Computed values

Compound, Symmetry, Case, Functional, Remark, Result, experiment
Mg(ClO3)2·6H2O, P2_1/c, -, r2SCAN+rVV10, -, mean Mg Bader volume 4.5 Å3; mean H Bader volume 1.9 Å3; mean Cl Bader volume 11.6 Å3; mean O Bader volume 17.7 Å3, -
thortveitite (Sc2Si2O7), C2/m, "Si on Sc's site, in the growth that favours it most", r2SCAN with HSE06 band edges, further charges may be stable, E_form (E_F at midgap) 1.37 eV, -
YRu2GeP, I4mm, -, r2SCAN, -, modulus of rigidity (G) 93.0 GPa; modulus of elasticity in tension 234 GPa; ν 0.26; density 7.92 g/cm3; bulk modulus (K) 160 GPa; A_U 0.18, -
ScPdZn2, Cmcm, -, r2SCAN, -, unscreened free-carrier plasma energy ħω_p 4.58 eV; lowest bare plasma energy over all polarisations 3.27 eV; lowest plasmon frequency 12.59 eV; localized surface plasmon resonance quality factor −ε_1/ε_2 at 633 nm 0.28; solar absorptance α_s (opaque) 34 %; T_vis of a 10 nm film 25 %, -
BaO-terminated barium zirconate (001) (cubic perovskite structure) with a tantalum(110) overlayer, -, -, r2SCAN+rVV10 with HSE06 band edges, -, n-type Schottky barrier height 0.491 eV, -
Sr2MgSnO5, Cmc2_1, -, r2SCAN, signs depend on the cell's orientation, optical-phonon contribution to the Pockels tensor element r33 2.34 pm/V; optical-phonon contribution to the Pockels tensor element r13 1.03 pm/V; optical-phonon contribution to the Pockels tensor element r42 -0.16 pm/V; optical-phonon contribution to the Pockels tensor element r51 0.00 pm/V; optical-phonon contribution to the Pockels tensor element r23 0.72 pm/V, -
VSe4, C2/c, -, r2SCAN+rVV10, -, elastic tensor component C46 -3.0 GPa, -
PbInCrCl6, P312, -, r2SCAN+U+rVV10, -, shortest Cr–Cl bond length 2.37 Å; shortest Pb–Cl bond length 2.88 Å; shortest In–Cl bond length 3.09 Å, -
SmN, Fm-3m, -, r2SCAN, -, density 8.46 g/cm3; ΔE vs. competing phases -289 meV/atom, "density 8.5 g/cm³ (cubic, theoretical density)"
Y4Ni3Cu, Pmm2, -, r2SCAN, -, elastic tensor component C11 96.9 GPa; elastic tensor component C12 70.8 GPa; elastic tensor component C13 57.2 GPa; elastic tensor component C22 107 GPa; elastic tensor component C23 76.1 GPa; elastic tensor component C33 96.2 GPa, -
Tl2CuPdCl6, I4/mmm, -, r2SCAN, -, volume 23.3 A^3/atom, -
Sc8SiC5, I-4, -, PET-OMat-S (machine-learned potential), -, bulk modulus B 97 GPa, -
ordered Zr0.6Ti0.4N, Immm, -, r2SCAN+D3(BJ)+SOC, -, computed band gap 0.00 eV, -
Li5Zr3S8, R-3m, -, r2SCAN, -, spectral extent of optical hyperbolicity 0.22 eV; average interband contribution to Im(ε) in the 800–2500 nm range 0.40, -
Sr2AcAlO5, I4/mcm, -, r2SCAN, -, ab-plane hole mass 1.5 mₑ; hole effective mass along the c axis 7.3 mₑ, -
ZnNi(CN)4, P42/mcm, -, HSEsol, -, computed E_g (direct) 5.34 eV; density 2.13 g/cm3; ΔE vs. competing phases 265 meV/atom, -
NaBiF4, P4/mmm, -, LDA, -, lowest zone-centre optic mode frequency (negative when imaginary) 130.1 cm-1, -
Rb3AgCr2O8, P-3m1, -, r2SCAN, -, shortest Cr–O bond length 1.62 Å; shortest Ag–O bond length 2.43 Å; shortest Rb–O bond length 2.78 Å, -
CoMn4O8, C2/m, T = 600 K, r2SCAN+U, -, intragranular κ_lat along the a axis (grain size 100 nm) 5.2 W/m-K; lattice thermal conductivity κ_L of an individual 100 nm crystallite along the b axis 6.7 W/m-K; c-axis lattice thermal conductivity of a single 100 nm grain 2.4 W/m-K, -
ZrH2Cl3, P6_3/mmc, -, r2SCAN+rVV10, -, N_4d(E_F) of Zr in states/(eV·Zr atom) 0.32; N_1s(E_F) of H in states/(eV·H atom) 0.00; N_3p(E_F) of Cl in states/(eV·Cl atom) 0.024, -
LiFe3Ni3SiP3, P-6m2, -, "PBEsol+DMFT at 600 K with a fixed double counting, paramagnetic", -, band gap of the paramagnetic state from DMFT 0.0 eV; DMFT quasiparticle mass enhancement m*/m_b 1.50; electronic specific heat coefficient γ per formula unit from dynamical mean-field theory 21.5 mJ/(mol K²); maximum instantaneous local moment along a single axis (DMFT) 1.75 Bohr magnetons; largest screened local moment along one axis from paramagnetic DMFT 0.50 Bohr magnetons, -
RbTiO(PO4), Pna21, -, RPBE, -, volume 15.0 A^3/atom, volume 14.00 Å³/atom (diffraction)
Zr6AgIn5, Cmmm, -, r2SCAN, -, formation enthalpy -0.37 eV per atom, -
ZnMnF4, C2/c, -, r2SCAN+U, -, electron effective mass along a direction 6° from [100] 0.47 mₑ; electron effective mass along the b axis 0.49 mₑ; electron effective mass in a direction tilted 6 degrees from the perpendicular to the ab plane 0.50 mₑ, -